Simulation summary

C3 W2 Zr1 (Immm) / PBEsol / density of states within about 0.2 eV of the Fermi level 0.437 states/eV per atom
Ag2 Au1(100) surface (Immm), slab thickness = 10.0 Å / PBEsol (remark: doubtful) / density of states within about 0.2 eV of the Fermi level 0.272 states/eV per atom
Ti3Cu4 (I4/mmm) / OFR2 / density of states within about 0.2 eV of the Fermi level 0.426 states/eV per atom / spin polarisation near the Fermi level -4.45 % / largest spin moment on one atom 0.358 μB; vs experiment: ordered moment = 0.17 μB (single crystal, for Ti, 5 K, single-crystal neutron diffraction)
Al, (0001)-oriented slab, about 14 Å thick, with titanium in place of the outermost aluminum / PBEsol+SOC / density of states within about 0.2 eV of the Fermi level 0.951 states/eV per atom / largest spin moment on one atom 0.531 μB / largest orbital moment on one atom, in size 0.007 μB